Simulation summary

Calculations on zinc metagermanate ilmenite with LDA yield a hole mass (harmonic mean over directions) of 2.229 m_e.

Calculations on C10H14MgN4O8 (P-1) (pressurized to 2 GPa) with r2SCAN+rVV10 (remark: doubtful) yield a hole mass (harmonic mean over directions) of 4.382 m_e.

Calculations on YAgTe2 (P-3m1) with TASK yield a hole mass (harmonic mean over directions) of 0.289 m_e.

Calculations on RbMgBi (P4/nmm) with OFR2 yield a hole mass (harmonic mean over directions) of 0.440 m_e.

Calculations on BaNiZnF6 (P312) with LDA+U (remark: doubtful) yield a hole mass (harmonic mean over directions) of 8.161 m_e.

With SCAN, we obtain for zinc-blende cadmium(II) selenide a hole mass (harmonic mean over directions) of 0.213 m_e. As measured, CdSe (P63mc) has a hole mass of 0.6 m_e.

With TASK, we obtain for ScGeNO2 (Imma) a hole mass (harmonic mean over directions) of 0.767 m_e.

With r2SCAN+D3(BJ), we obtain for Ge2H8N2 (P21/c) (remark: doubtful) a hole mass (harmonic mean over directions) of 2.892 m_e.

With PBEsol, we obtain for trilithium niobate (Imm2) (remark: doubtful) a hole mass (harmonic mean over directions) of 3.229 m_e.

Calculations on Ag3P11 (Cm) (-3% biaxial strain in the (001) plane) with SCAN yield a hole mass (harmonic mean over directions) of 0.356 m_e.

Calculations on Mo4Se5Te3 (P3m1) with optB86b-vdW (remark: doubtful) yield a hole mass (harmonic mean over directions) of 1.361 m_e.

Calculations on KLiCdTe2 (I-4m2) with TASK yield a hole mass (harmonic mean over directions) of 0.534 m_e.

With PBEsol, we obtain for Na2YBiTeSe3 (Pm) (remark: doubtful) a hole mass (harmonic mean over directions) of 0.809 m_e.

Calculations on Na2BaNb2O7 (I4/mmm) with PBEsol yield a hole mass (harmonic mean over directions) of 1.829 m_e.

With PBEsol, we obtain for Pb8SSe7 (P-6m2) a hole mass (harmonic mean over directions) of 0.226 m_e.

With LDA, we obtain for Na2AgTlF6 (R3) (remark: doubtful) a hole mass (harmonic mean over directions) of 6.121 m_e.

With HSE06, we obtain for ordered W0.5Mo0.5Se0.25Te1.75 (P3m1) (-1% [1-100] uniaxial strain) (remark: doubtful) a hole mass (harmonic mean over directions) of 1.426 m_e.

Calculations on hexagonal zinc monosulfide (strained +3.6% in shear between [1-100] and [11-20]) with TASK yield a hole mass (harmonic mean over directions) of 0.579 m_e. Measurements on unstrained ZnS (P63mc) find a hole mass of 0.49 m_e (in the basal plane, top).

With GLLB-SC, we obtain for BeZn3S4 (P-43m) a hole mass (harmonic mean over directions) of 0.492 m_e.

Calculations on SrMoS4 (I41/amd) with r2SCAN yield a hole mass (harmonic mean over directions) of 2.088 m_e.

With BEEF-vdW, we obtain for BaK2HfSe3S (P1) (remark: doubtful) a hole mass (harmonic mean over directions) of 2.290 m_e.

Calculations on HgZn2S2Se (Imm2) with LDA yield a hole mass (harmonic mean over directions) of 0.190 m_e.

With r2SCAN+D3(BJ), we obtain for ordered Al0.5In0.5Cl3 (C2/c) a hole mass (harmonic mean over directions) of 2.330 m_e.

With LDA, we obtain for TeBr (P-1) a hole mass (harmonic mean over directions) of 1.592 m_e.

Calculations on hexagonal perovskite barium nickel trioxide (+2% biaxial strain in (11-20), no Poisson relaxation) with r2SCAN yield a hole mass (harmonic mean over directions) of 2.195 m_e, an energy relative to the unstrained cell of 7.367 meV/atom and a mean in-plane stress, positive in tension of 4.686 GPa.

Calculations on CsCu2P (I41/amd) with AK13 (remark: doubtful) yield a hole mass (harmonic mean over directions) of 1.255 m_e.

With PBEsol, we obtain for Ca2Zn3S3Te2 (R3m) a hole mass (harmonic mean over directions) of 0.299 m_e.

Calculations on In6GaP7 (R3m) with PBEsol yield a hole mass (harmonic mean over directions) of 0.130 m_e, a shear modulus (Hill average) of 33.81 GPa, a Young's modulus (Hill average) of 87.07 GPa, an elastic constant C11 of 119.2 GPa and an elastic constant C12 of 45.15 GPa.

Calculations on ordered KAu2As0.5P0.5 (Pc) (periodic 2/2 multilayer) with r2SCAN yield a hole mass (harmonic mean over directions) of 0.280 m_e.

Calculations on chalcopyrite copper gallium ditelluride (I-42d) (+1% [110] uniaxial strain) with r2SCAN yield a hole mass (harmonic mean over directions) of 0.167 m_e, an energy relative to the unstrained cell of 0.630 meV/atom and a uniaxial stress, positive in tension of 0.739 GPa. Experiment gives CuGaTe2 (I-42d) a hole mass of 0.65 m_e (powder, doped, 300 K, density-of-states mass from measured Seebeck and Hall data).

With PBEsol, we obtain for LiYTe2 (R-3m) a hole mass (harmonic mean over directions) of 0.456 m_e, a shear modulus (Hill average) of 21.99 GPa, a Young's modulus (Hill average) of 54.86 GPa, an elastic constant C11 of 73.76 GPa and an elastic constant C12 of 20.65 GPa.

With r2SCAN+D3(BJ), we obtain for Mg2GeO4 (Imma) (remark: doubtful) a hole mass (harmonic mean over directions) of 2.436 m_e.